Simulation summary

| compound | space group | system | functional | cell volume per atom [Å3/atom] | observed |
|---|---|---|---|---|---|
| InTi2F8 | Immm | - | r²SCAN+U | 16.7 | - |
| monoclinic Al₇GaP₂As₆ | Pm, monoclinic | -2% biaxial strain in the (100) plane | PBEsol | 21.7 | - |
| cubic InLi₃ | Fm3̄m, cubic | at 3 GPa | r²SCAN+D3(BJ) | 16.0 | - |
| orthorhombic Au₅Ag₃ | Pmm2, orthorhombic | - | r²SCAN | 17.4 | - |
| tetragonal Sn₂AlLa₅ | I4/mcm, tetragonal | - | r²SCAN | 32.6 | - |
| triclinic TiCuPS₅ | P1̄, triclinic | - | r²SCAN+rVV10 | 20.8 | - |
| orthorhombic CdCu₂Ce₂ | Immm, orthorhombic | - | PBEsol | 20.6 | - |
| orthorhombic PtRuMoTi | Pmmm, orthorhombic | - | r²SCAN | 14.9 | - |
| monoclinic ZrZnCu₂Se₄ | C2, monoclinic | - | PBEsol | 22.6 | - |
| monoclinic Cu₂Pa₃Si₄ | C2/m, monoclinic | - | r²SCAN | 18.4 | - |
| rhombohedral tantalum disulfide (TaS₂) | R3̄m, rhombohedral | - | optB88-vdW | 19.6 | TaS2 (Fmm2): volume = 35.06 Å³/atom (diffraction) |
| Si3C | P-3m1 | +3% uniaxial strain along [11-20] | LDA | 14.5 | - |
| orthorhombic Zn₃CuO₃ | P2₁2₁2, orthorhombic | - | r²SCAN | 11.7 | - |
| Hg3ZnSe4 | I-42m | - | PBEsol | 27.0 | - |
| trigonal AgLaSeS | P3m1, trigonal | - | HSEsol | 26.3 | - |
| tetragonal Mg₂NaKAs₂ | P4mm, tetragonal | - | PBEsol | 24.7 | - |